DFT results

Q: What does r2SCAN+U give for MnSeO3 [P2_1/c, No. 14]?
A: The shear modulus is 14.5 GPa, the modulus of elasticity in tension is 38.3 GPa, the Poisson's ratio (μ) is 0.33, the crystallographic density Dx is 4.03 g/cm3, the bulk modulus under hydrostatic loading is 29.9 GPa and the universal elastic anisotropy index is 5.6.

Q: What does r2SCAN+rVV10 give for Ca4Se3S [P4/mmm, No. 123]?
A: The shear modulus is 38.8 GPa, the modulus of elasticity in tension is 94.5 GPa, the Poisson's ratio (μ) is 0.22, the crystallographic density Dx is 3.56 g/cm3, the bulk modulus under hydrostatic loading is 55.8 GPa and the universal elastic anisotropy index is 0.37.

Q: What does r²SCAN give for ScPd6Te [P4/mmm]?
A: The shear modulus is 49.9 GPa, the modulus of elasticity in tension is 135 GPa, the Poisson's ratio (μ) is 0.35, the crystallographic density Dx is 10.4 g/cm3, the bulk modulus under hydrostatic loading is 149 GPa and the universal elastic anisotropy index is 0.20.

Q: What does r²SCAN give for Sc2NiGe [P2_1/m, No. 11]?
A: The shear modulus is 56.2 GPa, the modulus of elasticity in tension is 142 GPa, the Poisson's ratio (μ) is 0.26, the crystallographic density Dx is 5.15 g/cm3, the bulk modulus under hydrostatic loading is 99.1 GPa and the universal elastic anisotropy index is 0.85.

Task: estimate the r²SCAN result for Ti5Si2C3 [R-3m, No. 166].
Answer: shear modulus 142 GPa and modulus of elasticity in tension 339 GPa

Task: estimate the r²SCAN result for BaSr3Zn [Pm-3m, No. 221].
Answer: shear modulus 10.0 GPa, modulus of elasticity in tension 24.4 GPa, Poisson's ratio (μ) 0.22, crystallographic density Dx 3.00 g/cm3, bulk modulus under hydrostatic loading 14.7 GPa and universal elastic anisotropy index 0.28

Q: What does r2SCAN+rVV10 give for La4As3Se [I4/mmm, No. 139]?
A: The shear modulus is 44.3 GPa, the modulus of elasticity in tension is 111 GPa, the Poisson's ratio (μ) is 0.25, the crystallographic density Dx is 6.14 g/cm3, the bulk modulus under hydrostatic loading is 73.9 GPa and the universal elastic anisotropy index is 1.1.

Task: estimate the r²SCAN result for CuAu2F8 [P2_1/c, No. 14].
Answer: shear modulus 14.8 GPa, modulus of elasticity in tension 38.0 GPa, Poisson's ratio (μ) 0.29, crystallographic density Dx 6.69 g/cm3, bulk modulus under hydrostatic loading 24.0 GPa and universal elastic anisotropy index 2.6

Task: estimate the r2SCAN+rVV10 result for ZnTiN2 [Cc, No. 9].
Answer: shear modulus 59 GPa and modulus of elasticity in tension 159 GPa

Task: estimate the r2SCAN+rVV10 result for Sr2Ag2BiSb [P-6m2, No. 187].
Answer: shear modulus 29.6 GPa, modulus of elasticity in tension 73.2 GPa, Poisson's ratio (μ) 0.24, crystallographic density Dx 6.94 g/cm3, bulk modulus under hydrostatic loading 42.3 GPa and universal elastic anisotropy index 0.50

Q: What does r²SCAN give for Ca3FeN3 [Cmcm, No. 63]?
A: The shear modulus is 49.9 GPa, the modulus of elasticity in tension is 127 GPa, the Poisson's ratio (μ) is 0.27, the crystallographic density Dx is 3.40 g/cm3, the bulk modulus under hydrostatic loading is 93.8 GPa and the universal elastic anisotropy index is 0.39.

Q: What does r²SCAN give for CsCl-type YCu?
A: The shear modulus is 38 GPa and the modulus of elasticity in tension is 97 GPa.

Q: What does r²SCAN give for Cr2CN [Pmm2, No. 25]?
A: The shear modulus is 273 GPa, the modulus of elasticity in tension is 644 GPa, the Poisson's ratio (μ) is 0.18, the crystallographic density Dx is 6.69 g/cm3, the bulk modulus under hydrostatic loading is 331 GPa and the universal elastic anisotropy index is 0.12.

Q: What does r²SCAN give for Ni2PdSe4 [P-1, No. 2]?
A: The shear modulus is 30.8 GPa, the modulus of elasticity in tension is 82.0 GPa, the Poisson's ratio (μ) is 0.33, the crystallographic density Dx is 6.98 g/cm3, the bulk modulus under hydrostatic loading is 77.5 GPa and the universal elastic anisotropy index is 0.97.

Task: estimate the r2SCAN+U result for GaVO2 [C2/m].
Answer: shear modulus 78.0 GPa, modulus of elasticity in tension 197 GPa, Poisson's ratio (μ) 0.26, crystallographic density Dx 5.51 g/cm3, bulk modulus under hydrostatic loading 128 GPa and universal elastic anisotropy index 0.69

Task: estimate the r²SCAN result for zinc-blende ZnO.
Answer: shear modulus 41 GPa and modulus of elasticity in tension 113 GPa
When ZnO (P63mc) is measured, the shear modulus is 46 GPa (polycrystal, 298 K). When ZnO (wurtzite, P63mc) is measured, the Young's modulus is 124 GPa.

Q: What does r²SCAN give for MgZnBr4 [I4_1cd, No. 110]?
A: The shear modulus is 4 GPa and the modulus of elasticity in tension is 10 GPa.

Q: What does r²SCAN give for ScTi2Nb [P4/mmm, No. 123]?
A: The shear modulus is 29.4 GPa, the modulus of elasticity in tension is 79.4 GPa, the Poisson's ratio (μ) is 0.35, the crystallographic density Dx is 5.00 g/cm3, the bulk modulus under hydrostatic loading is 88.4 GPa and the universal elastic anisotropy index is 0.43.

Task: estimate the r²SCAN result for CuAu-ordered InGaSb2.
Answer: shear modulus 27 GPa and modulus of elasticity in tension 69 GPa

Task: estimate the r2SCAN+rVV10 result for LaPSe [Pnma, No. 62].
Answer: shear modulus 40.1 GPa, modulus of elasticity in tension 101 GPa, Poisson's ratio (μ) 0.26, crystallographic density Dx 5.56 g/cm3, bulk modulus under hydrostatic loading 68.6 GPa and universal elastic anisotropy index 0.38

Q: What does r²SCAN give for L12 TiAl3 [Pm-3m, No. 221]?
A: The shear modulus is 78.7 GPa, the modulus of elasticity in tension is 193 GPa, the Poisson's ratio (μ) is 0.22, the crystallographic density Dx is 3.45 g/cm3, the bulk modulus under hydrostatic loading is 116 GPa and the universal elastic anisotropy index is 0.06.
In experiments on TiAl3 (tI8, I4/mmm), the shear modulus is 93 GPa (polycrystal, average of single-crystal constants). In experiments on TiAl3 (I4/mmm), the Young's modulus is 215 GPa, the Poisson's ratio is 0.196 (ultrasonic pulse echo), the density is 3.3 g/cm³ and the bulk modulus is 97 GPa (ultrasonic pulse echo).

Q: What does r²SCAN give for Y2ZnO2 [I4/mmm, No. 139]?
A: The shear modulus is 34 GPa and the modulus of elasticity in tension is 88 GPa.

Q: What does r²SCAN give for Tb3B2N4 [Immm, No. 71]?
A: The shear modulus is 109 GPa and the modulus of elasticity in tension is 272 GPa.

Q: What does r²SCAN give for VMn6C3 [P6_3mc, No. 186]?
A: The shear modulus is 87 GPa and the modulus of elasticity in tension is 217 GPa.

Q: What does r2SCAN+U give for Ni2PdF6 [P-31m, No. 162]?
A: The shear modulus is 37.2 GPa, the modulus of elasticity in tension is 99.8 GPa, the Poisson's ratio (μ) is 0.34, the crystallographic density Dx is 5.21 g/cm3, the bulk modulus under hydrostatic loading is 102 GPa and the universal elastic anisotropy index is 0.94.

Task: estimate the r2SCAN+rVV10 result for BaIrAs [P213].
Answer: shear modulus 28.2 GPa, modulus of elasticity in tension 76.7 GPa, Poisson's ratio (μ) 0.36, crystallographic density Dx 9.07 g/cm3, bulk modulus under hydrostatic loading 91.2 GPa and universal elastic anisotropy index 0.35

Q: What does r²SCAN give for Ca10Pt7Ge3 [P6_3/mcm, No. 193]?
A: The shear modulus is 25.2 GPa, the modulus of elasticity in tension is 67.8 GPa, the Poisson's ratio (μ) is 0.35, the crystallographic density Dx is 7.05 g/cm3, the bulk modulus under hydrostatic loading is 73.0 GPa and the universal elastic anisotropy index is 0.34.

Task: estimate the r²SCAN result for Ti2AuAl3 [R-3m, No. 166].
Answer: shear modulus 83.9 GPa, modulus of elasticity in tension 207 GPa, Poisson's ratio (μ) 0.23, crystallographic density Dx 6.42 g/cm3, bulk modulus under hydrostatic loading 126 GPa and universal elastic anisotropy index 0.09

Q: What does r²SCAN give for Ca2LaCu9 [R-3m]?
A: The shear modulus is 29.5 GPa, the modulus of elasticity in tension is 79.5 GPa, the Poisson's ratio (μ) is 0.35, the crystallographic density Dx is 6.74 g/cm3, the bulk modulus under hydrostatic loading is 85.6 GPa and the universal elastic anisotropy index is 0.31.

Task: estimate the r²SCAN result for TaMo3 [Imma, No. 74].
Answer: shear modulus 119 GPa, modulus of elasticity in tension 310 GPa, Poisson's ratio (μ) 0.30, crystallographic density Dx 12.1 g/cm3, bulk modulus under hydrostatic loading 257 GPa and universal elastic anisotropy index 0.26

Q: What does r²SCAN give for Ba8ZnGe2 [C2/m]?
A: The shear modulus is 9.7 GPa, the modulus of elasticity in tension is 24.0 GPa, the Poisson's ratio (μ) is 0.24, the crystallographic density Dx is 4.58 g/cm3, the bulk modulus under hydrostatic loading is 15.1 GPa and the universal elastic anisotropy index is 0.34.

Q: What does PBEsol give for YHfRuO6 [P-31c, No. 163]?
A: The shear modulus is 68 GPa and the modulus of elasticity in tension is 180 GPa.